r2SCANh run on orthorhombic Y3AlO6 in Cmc21 finished: magnetic moment per atom = 0.00 μ_B/atom
DFT-r2SCAN run on MnFeB2 in P21/m finished: magnetic moment per atom = 1.04 μ_B/atom; vs experiment: MnFeB2 (alloy, Pnma): saturation moment per atom = 0.6816 μB (magnetometry)
DFT-r2SCAN run on B2 LuIr in Pm-3m finished: magnetic moment per atom = 0.00 μ_B/atom
DFT-r2SCAN run on tetragonal Fe5OsAl2 in P-4m2 finished: magnetic moment per atom = 1.59 μ_B/atom